DFT results

We ran SevenNet-0 (machine-learned potential) on As<sub>2</sub>CdCuP<sub>2</sub>Sr<sub>4</sub> [No. 8] and found that its volume per atom is 27.8 Å³ per atom. Experimentally, TiAg (P4/mmm) has a volume of 17.17 Å³/atom (diffraction). When B11 TiAg [P4/nmm] is calculated with OFR2, the volume per atom is 16.8 Å³ per atom. We ran DFT-r2SCAN on In3AlP2Sb2 [Pm] and found that its volume per atom is 28.8 Å³ per atom. We ran r2SCAN+U on a disordered solid solution of Ta<sub>2</sub>V<sub>0.75</sub>Co<sub>0.25</sub>O<sub>6</sub> [No. 136] and found that its volume per atom is 11.6 Å³ per atom.